According to r²SCAN+rVV10, La2SeO5 [Aem2] (remark: doubtful) has a hole mass (harmonic mean over directions) of 5.703 m_e. According to DFT-LDA, tin carbide (SnC) [P63mc] (under uniaxial strain of +1.6% in the [11-20] direction, other dimensions fixed) has a hole mass (harmonic mean over directions) of 0.226 m_e, an energy relative to the unstrained cell of 3.364 meV/atom and a uniaxial stress, positive in tension of 4.243 GPa. At the r²SCAN+D3(BJ) level, orthorhombic benzene (C6H6) ((010) in-plane biaxial strain of +2.25%) shows a hole mass (harmonic mean over directions) of 2.354 m_e, an energy relative to the unstrained cell of 0.358 meV/atom and a mean in-plane stress, positive in tension of 0.174 GPa. According to MS-PBEl, HgCd2S2Se [Imm2] has a hole mass (harmonic mean over directions) of 0.181 m_e. At the DFT (PBEsol) level, palmierite-type Ba3Nb2O8 [R-3m] shows a hole mass (harmonic mean over directions) of 1.515 m_e. According to r²SCAN+rVV10, tungsten diselenide (WSe2) [P-6m2] (under an applied pressure of 1.5 GPa) has a hole mass (harmonic mean over directions) of 0.854 m_e. Experimentally, WSe2 (1H monolayer, P63/mmc) has a hole mass of 0.4 m_e (monolayer, doped, scanning SET compressibility). According to SG4, Na2AuCuSe2 [C2/m] has a hole mass (harmonic mean over directions) of 0.788 m_e. According to DFT (PBEsol), In2Al4As3P3 [P3m1] has a hole mass (harmonic mean over directions) of 0.244 m_e, a shear modulus (Hill average) of 37.06 GPa, a Young's modulus (Hill average) of 95.05 GPa, an elastic constant C11 of 129.2 GPa and an elastic constant C12 of 48.08 GPa. At the DFT-LDA level, Ca4PdO6 [R-3c] (remark: doubtful) shows a hole mass (harmonic mean over directions) of 1.794 m_e. At the r2SCAN meta-GGA level, K3ScH5F [P1] (remark: doubtful) shows a hole mass (harmonic mean over directions) of 2.108 m_e. According to optB88-vdW, Mo4Te5S3 [Cm] has a hole mass (harmonic mean over directions) of 2.059 m_e. According to mBJ, CsCdP [P4/nmm] (remark: doubtful) has a hole mass (harmonic mean over directions) of 0.691 m_e. At the optB86b-vdW level, C22H14N2 [P21/c] (under an applied pressure of 2 GPa) shows a hole mass (harmonic mean over directions) of 2.031 m_e. According to r²SCAN+D3(BJ), Bi3SbS4F4 [Pm] (remark: doubtful) has a hole mass (harmonic mean over directions) of 1.493 m_e. At the r²SCAN+D3(BJ)-ATM level, orthopyroxene magnesium metagermanate shows a hole mass (harmonic mean over directions) of 6.328 m_e. At the r²SCAN+rVV10 level, C5FeO5 [C2/c] ((100) in-plane biaxial strain of +2.4%) (remark: doubtful) shows a hole mass (harmonic mean over directions) of 6.455 m_e.